r2SCAN+rVV10 shifted to the HSE06 gap run on orthorhombic Tl3ICl2 in Immm finished: static refractive index n(0) = 2.21, high-frequency dielectric constant = 4.90, refractive index n (λ = 589 nm) = 2.35, long-wavelength refractive-index anisotropy = 0.012, birefringence (λ = 589 nm) = 0.022, optical absorption edge at 1 μm⁻¹ (direct transitions only) = 2.71 eV
r2SCAN+rVV10 run on TaRu2 in Pnma, (011) surface finished: specific surface energy = 3.41 J/m^2
r2SCAN run on monoclinic Eu2(CN2)Cl2 in C2/m, 600 K finished: median free path of the heat carriers = 14 nm, median group velocity vg of the heat carriers = 1.9 km/s, median heat-carrier lifetime = 6.5 ps
r2SCAN run on Cr5Mn6Al in Cmmm finished: Vzz at the Al nucleus = 0.31 ×10²¹ V/m², EFG asymmetry parameter η at the Al site = 0.01, Al quadrupolar coupling magnitude = 1.09 MHz, highest pure quadrupole resonance frequency of aluminum = 0.327 MHz
r2SCANh run on tetragonal NaZn2GaTe4 in I-42m finished: calculated minimum vertical gap between the valence and conduction bands = 2.02 eV, density = 4.90 g/cm3, E_compound − E_competing phases = 48 meV/atom
r2SCAN run on MgTaPd2 in P4/mmm finished: 450 nm reflectance = 44 %, 550 nm reflectance = 62 %, 633 nm reflectance = 62 %, 650 nm reflectance = 63 %
PBEsol run on tetragonal Y4In2O in I4/mmm (remark: doubtful: the average over energy may be far from the value at the Fermi level itself, and can even change the other way) finished: density of states within about 0.2 eV of the Fermi energy = 0.508 states/eV per atom
r2SCAN run on hexagonal Zr4PN2S in P-6m2 finished: ε2^inter(0.5 eV) = 23, ε2^inter(0.75 eV) = 18, ε2^inter(1 eV) = 21, ε2^inter(1.25 eV) = 24, ε2^inter(1.5 eV) = 28, ε2^inter(2 eV) = 18
HSE06 run on orthorhombic CaMnO3 in Cmcm finished: max. abs. magnetic moment per Mn atom (within atomic spheres) = 2.66 μB; vs observed: CaMnO3 (orthorhombic perovskite, Pnma): ordered moment = 2.75 μB (for Mn)
v2-sregTM run on rhombohedral In3Se4 in R-3m, Re replacing In (3-fold site), 1 out of 12 finished: density of states within about 0.4 eV of the Fermi energy = 0.252 states/eV per atom, DOS spin polarization near EF = -21.82 %, total magnetization of the cell = 1.627 μB, highest spin magnetic moment among all atomic sites = 1.402 μB
AM05 run on tetragonal NbRu2Al in P4/mmm, -1.5% biaxial strain in (100), no Poisson relaxation finished: calculated energy band gap = 0.00 eV
r2SCAN run on cubic Zn2Pt2O7 in Fd-3m finished: mean-field critical temperature = 197 K, paramagnetic Curie temperature θp = 184 K, magnon band width = 406 meV
r2SCAN+rVV10 run on orthorhombic Pb3O2(CO3) in Pnma finished: electron effective mass along b = 0.51 m_e, electron m* (∥ c) = 0.75 m_e, conduction-band effective mass along a = 0.88 m_e
r2SCAN run on hexagonal Zr2Fe3Rh in P63/mmc finished: ε2^inter(3 eV) = 18, ε2^inter(5 eV) = 9.1
r2SCAN+rVV10 run on triclinic YRuO4(O2)Cl in P-1 finished: largest atomic magnetic moment = 0.71 μB, magnetization = 0.00 T
r2SCAN run on orthorhombic Ca3La3Sn4 in Amm2 finished: dNN(Sn–Sn) = 2.90 Å, first-neighbor distance r(Ca–Sn) = 3.26 Å, first-neighbor distance r(La–Sn) = 3.35 Å
r2SCAN with hybrid band edges run on 4H-SiC covered by a-Ca0.6Ta0.4O1.6 (remark: a learned potential made the glass) finished: ΔEv (barrier for holes) = 3.27 eV
r2SCAN+U+rVV10 run on tetragonal Cs3VBr7 in P4/mbm finished: magnetization = 0.029 T
r2SCAN run on westerveldite (FeAs) finished: normalized volume derivative of the magnetic moment, (V/M)(dM/dV) = 2.16, bulk modulus −V(∂P/∂V) = 92.8 GPa; vs observed: bulk modulus = 113.5 GPa (orthorhombic MnP-type, powder, 300 K, x-ray diffraction in diamond anvil cell)
HSE06 run on tetragonal K2SrU2O7 in I4/mmm finished: max. abs. magnetic moment per U atom (within atomic spheres) = 0.83 μB
r2SCAN run on tetragonal Cs3Cd2Cl7 in I4/mmm finished: min. optical phonon freq. at Γ (imag. as negative) = 28.38 cm^-1
r2SCAN run on tetragonal Ti2Rh2Co2ZnAl in P-4m2, P-4m2 ordered phase, 33% dissimilar pairs finished: density of states within about 0.4 eV of the Fermi energy = 0.525 states/eV per atom, energy relative to the P-4m2 ordering with 100% unlike pairs = 66.95 meV/atom
r2SCAN run on BaSrAuO3 in C2/m finished: energy above the ground-state hull = 78 meV/atom, atomisation energy per atom = 4.68 eV/atom, density = 7.56 g/cm3
r2SCAN+rVV10 run on hexagonal GdUH2I4 in P-6m2 finished: opposite-spin valence band edge below the VBM = 2.21 eV, energy separation between the spin-up and spin-down conduction band minima = 0.14 eV